[PBE+D3(BJ)] ordered Hf0.5Zr0.5SeTe [P2/m, no. 10], sheet, layer count 2: cleavage energy = 0.5 J/m²
[PBE+D3] Na2Se [Fm-3m], on the lattice of Na2S: mean electron mass = 0.24 electron masses
[DFT-r2SCAN] LiMgPtSn [F-43m, no. 216]: density = 8.59 g/cm³, cohesive energy = 3.77 eV/atom, states at Fermi level = 0.26 per eV per atom
[HSE06@PBE] rocksalt lithium chloride [Fm-3m, no. 225]: calculated band gap = 7.9 eV [lab value: band gap 9.4 eV (NaCl structure)]
[DFT-PBE] zircon-type yttrium orthoarsenate: volume = 13 Å³ per atom [lab value: volume 12.40 Å³/atom (diffraction)]
[B3LYP] cubic sodium monosulfide, at 4 gigapascals: calculated smallest direct gap = 4.408 eV
[PET-OMAD-S (machine-learned potential)] BSb [F-43m]: Vickers hardness (empirical estimate) = 10.72 GPa, longitudinal speed of sound in a polycrystal = 5.600 km/s, transverse speed of sound in a polycrystal = 3.390 km/s, elastic Debye temperature = 427.1 K
[r²SCAN, of the electrons alone, at long wavelengths] O12TeY6 [R-3, no. 148]: refractive index = 1.965, birefringence = 0.028
[DFT-r2SCAN] AuCuPd2 [P3m1, no. 156], in the unit cell of Pd2CuIn: mean Fermi velocity = 3.894 10⁵ m/s, Drude plasma energy (mean over directions) = 4.877 eV, Drude plasma energy (in the basal plane) = 5.008 eV, Drude plasma energy (along c) = 4.605 eV, resistivity times mean free path, ρλ (mean over directions) = 11.19 10⁻¹⁶ Ω m², resistivity times mean free path, ρλ (in the basal plane) = 9.752 10⁻¹⁶ Ω m²
[PBEsol, quasi-harmonic to first order] CTeThY [R3m, no. 160]: mean linear thermal expansion at 300 K by PBEsol = 8.9 10⁻⁶/K, mean linear thermal expansion from 300 to 1000 K by PBEsol = 9.5 10⁻⁶/K, mean Grüneisen parameter at 300 K by PBEsol = 1.54
[r²SCAN+rVV10] Cl6Cs2InRb [Fm-3m, no. 225]: volume = 34 Å³ per atom
[DFT-PBEsol] triplatinum tetroxide [Pm-3n, no. 223]: net moment = 0.0 μB per atom
[DFT-PBEsol] ScB2C2 [P4/mbm], on the lattice of YB2C2: density of states within about 0.2 eV of the Fermi level = 0.223 states/eV per atom
[DFT-PBEsol] AsNbSi [P4/nmm, no. 129]: volume = 16 Å³ per atom [lab value: volume 16.04 Å³/atom (diffraction)]
[DFT-PBEsol] cadmium selenogallate [I-4, no. 82], in the unit cell of CdGa2S4: mean distance to the nearest neighbour = 2.397 Å, mean distance from the Se site to its 3 nearest neighbours = 2.439 Å
[DFT-r2SCAN] Ba2OTe [P4/nmm]: density = 5.37 g/cm³, energy above competing phases = -46 meV/atom, cohesive energy = 4.78 eV/atom
[r²SCAN+rVV10] As2PtRb2 [Cmcm, no. 63]: volume = 30 Å³ per atom
[DFT-r2SCAN] sodium yttrium oxide [R-3m, no. 166]: electronic permittivity by r2SCAN = 3.35
[DFT-r2SCAN] Au2LuPd [P4/mmm, no. 123]: density = 15.31 g/cm³, energy above competing phases = 114 meV/atom, cohesive energy = 4.53 eV/atom, states at Fermi level = 0.49 per eV per atom
[DFT (LDA)] FeNb2RuSb2 [P-4m2, no. 115]: energy of mixing from NbFeSb and NbRuSb in the F-43m structure = 16.14 meV/atom
[DFT-HSE06] F4LiOP [C2/c, no. 15]: volume = 11 Å³ per atom
[r²SCAN+rVV10] BaMgSi [Pnma, no. 62]: density = 3.83 g/cm³, energy above competing phases = 49 meV/atom, cohesive energy = 3.40 eV/atom [lab value: BaMgSi (anti-PbFCl type, P4/nmm): density 3.76 g/cm³ (from cell volume, X-ray)]
[a switching path (energies and Berry phases in r²SCAN)] BaNb2O7Ra [Cmc21, no. 36]: ideal switching field = 1.0 MV/cm
[r²SCAN with spin-orbit coupling] As2Cs2Ni [Cmcm, no. 63], temperature: 300, doping: 20: conductivity mass with 10²⁰ electrons per cm³ at 300 K = 0.90 mₑ, peak power factor with electrons at 300 K for 10 fs = 14.3 μW/(cm K²), peak power factor with electrons at 300 K for 10 fs along the best axis = 28.3 μW/(cm K²), conductivity mass with 10²⁰ holes per cm³ at 300 K = 4.01 mₑ, peak power factor with holes at 300 K for 10 fs = 8.8 μW/(cm K²), peak power factor with holes at 300 K for 10 fs along the best axis = 26.2 μW/(cm K²)